DFT results

* rubidium vanadium chloride (RbVCl<sub>3</sub>) (P6<sub>3</sub>/mmc): GGA-PBE crystal density 3.01 g/cm³, E<sub>hull</sub> (compound itself excluded from the hull) -48 meV atom⁻¹, cohesive energy of the solid 3.68 eV atom⁻¹
* nickel silicide (Ni<sub>2</sub>Si) (I4/mcm): r²SCAN crystal density 7.25 g/cm³, E<sub>hull</sub> (compound itself excluded from the hull) 161 meV atom⁻¹, cohesive energy of the solid 5.03 eV atom⁻¹, Fermi-level density of states 0.28 per eV per atom [expt.: Ni2Si (orthorhombic, Pnma): density 7.23 g/cm³]
* Ti<sub>2</sub>HfO<sub>3</sub>N<sub>2</sub> (Cmcm): r²SCAN crystal density 5.90 g/cm³, cohesive energy of the solid 6.95 eV atom⁻¹
* Fe<sub>4</sub>Ra<sub>3</sub>O<sub>8</sub>Cl<sub>2</sub> (C2/m): r²SCAN crystal density 5.76 g/cm³, E<sub>hull</sub> (compound itself excluded from the hull) 94 meV atom⁻¹, cohesive energy of the solid 5.02 eV atom⁻¹
* aluminum chromium oxide (Al<sub>2</sub>CrO<sub>6</sub>) (R3m): r²SCAN crystal density 3.24 g/cm³, cohesive energy of the solid 5.58 eV atom⁻¹
* Ba-Pt-Al compound BaPt<sub>3</sub>Al<sub>2</sub> (P6/mmm): GGA-PBE crystal density 11.09 g/cm³, E<sub>hull</sub> (compound itself excluded from the hull) -1 meV atom⁻¹, cohesive energy of the solid 5.18 eV atom⁻¹, Fermi-level density of states 0.38 per eV per atom
* Ag2AuIn4Sn2 (I4/mmm): r²SCAN crystal density 8.38 g/cm³, cohesive energy of the solid 2.89 eV atom⁻¹, Fermi-level density of states 0.37 per eV per atom
* manganese aluminum telluride (MnAl<sub>2</sub>Te<sub>4</sub>) (I-4): r2SCAN+rVV10 crystal density 4.67 g/cm³, E<sub>hull</sub> (compound itself excluded from the hull) -15 meV atom⁻¹, cohesive energy of the solid 3.54 eV atom⁻¹
* HfZrSn (I4/mmm): r²SCAN crystal density 9.53 g/cm³, cohesive energy of the solid 5.55 eV atom⁻¹
* Mo-Cu-Ga compound MoCu<sub>2</sub>Ga<sub>4</sub> (I4/mmm): r²SCAN crystal density 7.81 g/cm³, E<sub>hull</sub> (compound itself excluded from the hull) 43 meV atom⁻¹, cohesive energy of the solid 3.68 eV atom⁻¹, Fermi-level density of states 0.26 per eV per atom
* Fe-Zn-Al compound Fe<sub>2</sub>ZnAl<sub>5</sub> (Pnnm), NSP calculation: r²SCAN crystal density 4.27 g/cm³, cohesive energy of the solid 3.71 eV atom⁻¹, Fermi-level density of states 0.853 per eV per atom
* Ni-Ru-Rh compound NiRu<sub>3</sub>Rh<sub>2</sub> (P-62m): r²SCAN crystal density 11.96 g/cm³, E<sub>hull</sub> (compound itself excluded from the hull) 97 meV atom⁻¹, cohesive energy of the solid 5.65 eV atom⁻¹, Fermi-level density of states 1.20 per eV per atom
* manganese cobalt arsenide (MnCoAs<sub>2</sub>) (P-3m1): r²SCAN crystal density 7.09 g/cm³, E<sub>hull</sub> (compound itself excluded from the hull) 3 meV atom⁻¹, cohesive energy of the solid 3.76 eV atom⁻¹, Fermi-level density of states 0.32 per eV per atom
* scandium vanadium carbide (ScVC<sub>2</sub>) (P-6m2): r²SCAN crystal density 4.67 g/cm³, cohesive energy of the solid 6.61 eV atom⁻¹, Fermi-level density of states 0.374 per eV per atom
* AgSeS (P2/m): r²SCAN crystal density 5.52 g/cm³, E<sub>hull</sub> (compound itself excluded from the hull) 15 meV atom⁻¹, cohesive energy of the solid 2.85 eV atom⁻¹, Fermi-level density of states 0.44 per eV per atom
* Sr2TiVO6 (I4/mmm): r2SCAN+U crystal density 5.24 g/cm³, E<sub>hull</sub> (compound itself excluded from the hull) 7 meV atom⁻¹
* LiGe (I41/amd): r²SCAN crystal density 4.21 g/cm³, E<sub>hull</sub> (compound itself excluded from the hull) 34 meV atom⁻¹, cohesive energy of the solid 3.00 eV atom⁻¹, Fermi-level density of states 0.20 per eV per atom [expt.: LiGe (I41/a): density 3.75 g/cm³]
* rubidium copper tantalum selenide (Rb<sub>2</sub>CuTaSe<sub>4</sub>) (Fddd): r2SCAN+rVV10 crystal density 5.02 g/cm³, cohesive energy of the solid 4.23 eV atom⁻¹
* holmium iridium germanide (HoIrGe<sub>2</sub>) (Immm): r²SCAN crystal density 11.13 g/cm³, E<sub>hull</sub> (compound itself excluded from the hull) -25 meV atom⁻¹, Fermi-level density of states 0.30 per eV per atom
* calcium aluminum germanide (CaAl<sub>2</sub>Ge<sub>2</sub>) (P-3m1): GGA-PBEsol crystal density 3.760 g/cm³, ⟨d<sub>NN</sub>⟩ 2.629 Å, a-axis length 4.164 Å, unit cell dimension c 7.037 Å, mean Ge-site bond distance (CN = 4) 2.556 Å [expt.: a = 4.176, c = 7.177 Å (293 K, diffraction)]
* tin oxide (Sn<sub>3</sub>O<sub>4</sub>) (C2/m): optB86b-vdW crystal density 6.01 g/cm³, E<sub>hull</sub> (compound itself excluded from the hull) 57 meV atom⁻¹
* sodium palladium telluride (NaPdTe) (P4/nmm): r²SCAN crystal density 6.14 g/cm³, E<sub>hull</sub> (compound itself excluded from the hull) 106 meV atom⁻¹, cohesive energy of the solid 3.11 eV atom⁻¹, Fermi-level density of states 0.69 per eV per atom
* ZnLi<sub>4</sub>TeO<sub>6</sub> (C2): r²SCAN crystal density 4.72 g/cm³, E<sub>hull</sub> (compound itself excluded from the hull) -9 meV atom⁻¹, cohesive energy of the solid 4.13 eV atom⁻¹
* calcium tantalum oxide (CaTa<sub>2</sub>O<sub>6</sub>) (C2/m): GGA-PBE crystal density 6.49 g/cm³, E<sub>hull</sub> (compound itself excluded from the hull) 25 meV atom⁻¹, cohesive energy of the solid 7.09 eV atom⁻¹
* lithium palladium phosphide (LiPdP) (P-3m1): r²SCAN crystal density 5.77 g/cm³, cohesive energy of the solid 3.59 eV atom⁻¹, Fermi-level density of states 0.367 per eV per atom
* BaVHO2 (Cmcm): r2SCAN+U+rVV10 crystal density 5.46 g/cm³, E<sub>hull</sub> (compound itself excluded from the hull) -13 meV atom⁻¹
* lithium cadmium boride (Li<sub>2</sub>CdB<sub>2</sub>) (P-6m2): r²SCAN crystal density 3.78 g/cm³, E<sub>hull</sub> (compound itself excluded from the hull) 59 meV atom⁻¹, cohesive energy of the solid 3.52 eV atom⁻¹, Fermi-level density of states 0.19 per eV per atom
* Cr-Pt compound CrPt<sub>3</sub> (Pm-3n): GGA-PBE crystal density 16.92 g/cm³, E<sub>hull</sub> (compound itself excluded from the hull) 305 meV atom⁻¹, cohesive energy of the solid 5.13 eV atom⁻¹, Fermi-level density of states 1.44 per eV per atom
* barium manganese tin antimonide (Ba<sub>2</sub>Mn<sub>2</sub>SnSb<sub>3</sub>) (Immm): r²SCAN crystal density 5.78 g/cm³, E<sub>hull</sub> (compound itself excluded from the hull) 46 meV atom⁻¹, cohesive energy of the solid 3.41 eV atom⁻¹, Fermi-level density of states 0.36 per eV per atom
* hafnium sulfide (HfS<sub>2</sub>) (P-3m1): r²SCAN crystal density 5.70 g/cm³, E<sub>hull</sub> (compound itself excluded from the hull) -96 meV atom⁻¹, cohesive energy of the solid 5.89 eV atom⁻¹ [expt.: density 6.03 g/cm³ (hexagonal, theoretical density)]
* Y2Tc3NiP4 (P-4m2): r2SCAN+rVV10 crystal density 6.98 g/cm³, E<sub>hull</sub> (compound itself excluded from the hull) 103 meV atom⁻¹, cohesive energy of the solid 5.75 eV atom⁻¹, Fermi-level density of states 0.63 per eV per atom
* V<sub>5</sub>NbGe<sub>2</sub>C (Amm2): r²SCAN crystal density 7.16 g/cm³, cohesive energy of the solid 5.44 eV atom⁻¹, Fermi-level density of states 0.63 per eV per atom